compound  space group  system  measured  theory  remark  calculated band gap [eV]
Rb4CeAc3O8  R-3m  -  -  HSE06 hybrid DFT  -  2.45
O₇Sm₂Ti₂  Fd3̄m, #227  -  optical gap 3.8 eV (pyrochlore, powder, 298 K, direct, UV-visible absorption Tauc plot)  GGA-PBEsol  4f levels left out  2.88
Fe4Ir  I4/m  +2% uniaxial strain along [110]  -  PBEsol+DMFT  -  0.00
Sr2GeSe4  P21/m  -  Sr2GeSe4 (Ama2): band gap 2.0 eV (optical)  HSE06 hybrid DFT  -  2.25
Th3GeO8  P4/nbm  -  -  G0W0 with spin-orbit coupling  -  6.85
Cl₄HgLi₂  Fd3̄m, #227  -  -  DD-r²SCANH with spin-orbit coupling  -  5.09
Na₂S₃Si  P2₁/c, #14  -  -  HSE06 hybrid DFT  -  4.59
CrLaO₄  I4₁/amd, #141  -  -  r²SCAN+U  -  0.50
Ba₄O₅Pb  I4, #79  (001)-plane biaxial strain: +1%  -  HISS+SOC  -  3.82
Br₂HgO₂Sr₂  C2/m, #12  -  -  RS-DDH  -  5.47
AlPdPt₂  Fmmm, #69  -  -  r2SCAN meta-GGA  -  0.00
ClH₂O₂Tb  P2₁/m, #11  -  -  HSE03  not the ground state  4.93
Ba₃SSe₂  P3̄m1, #164  -  -  HSE06 hybrid DFT  -  2.87
TiCoNi2Ge2  P4mm  -  -  HISS  -  0.00
VCrMnSi  F-43m  -  -  HSE06 hybrid DFT  -  0.00
O₁₂SbW₂Y₃  P2, #3  -  -  DD-r²SCANH with spin-orbit coupling  -  3.17
Ba2VCl6  P21/c  -  -  HSE06 hybrid DFT  -  4.39
AlHS  R3m, #160  -  -  HSE06+D3  -  3.94
CaAl₂.₅Ga₁.₅O₇  C2/c, #15  disordered solid solution  -  HSE06 hybrid DFT  -  5.21
PSb₃Sn₂Zn₂  C2, #5  -  -  HSE06 hybrid DFT  -  0.64
CoNiCu3  R-3m  -  -  r2SCAN meta-GGA  -  0.00
HgMgSe₂  I4̄2d, #122  -  -  HSE06 hybrid DFT  -  1.64
Fe₈Nb₃W  P3m1, #156  -  -  r2SCAN meta-GGA  -  0.00
Fe9Co2Pd  P4/mmm  -  -  HSE06 hybrid DFT  -  0.00
zinc-blende GaN  F-43m  +1.5% shear strain between [110] and [001]  unstrained GaN (cubic, F-43m): band gap 3.3 eV  DD-r²SCANH+SOC  -  3.42
Ca₅CdSe₆  C2/m, #12  -  -  r²SCAN+rVV10  -  2.57
AuS₂  Pa3̄, #205  -  -  GGA-PBEsol  -  0.00
Cl₂HLa  R3m, #160  -  -  HSE06+D3(BJ)  -  5.60
ScInGa2N4  P2/m  +1% uniaxial strain along [001]  -  GLLB-SC  -  1.83
Cl₃SnTl  R3̄, #148  -  -  HSE06 hybrid DFT  -  4.09
CuPt₂Se₄  P2/m, #10  -  -  HSE06 hybrid DFT  -  0.44
CrS₂Sn  C2/m, #12  -  -  HSE06 hybrid DFT  -  0.00